Simulation summary

[G0W0@r2SCAN] Mg2ZrO4 (#55): quasi-particle gap from single-shot GW = 6.56 eV
[G0W0@r2SCAN] CaZn2N2 (P-3m1): quasi-particle gap from single-shot GW = 2.01 eV [measured: band gap = 1.9 eV (crystalline CaZn2N2, powder, 300 K, optical absorption)]